MACE-MPA-0 (machine-learned potential) predicts that Ba₂AlBiO₆ [Fm-3m] (remark: without LO-TO splitting) has a maximum zone-center phonon frequency (no LO-TO splitting) of 589 cm⁻¹.
DFT (PBEsol) predicts that YAuO₂ [P6₃/mmc] (under uniaxial strain of -3% in the [11-20] direction) (remark: without LO-TO splitting) has a maximum zone-center phonon frequency (no LO-TO splitting) of 687 cm⁻¹.
DFT (PBEsol) gives rhombohedral LiNbO₃ [R3c] (remark: without LO-TO splitting) a maximum zone-center phonon frequency (no LO-TO splitting) of 877 cm⁻¹. Measurements on LiNbO3 (R-3) find a highest zone-centre phonon of 738 cm⁻¹ (powder, Raman scattering).
hybrid DFT (HSE06) predicts that EuPtAl₂ [R-3m] (remark: without LO-TO splitting) has a maximum zone-center phonon frequency (no LO-TO splitting) of 355 cm⁻¹.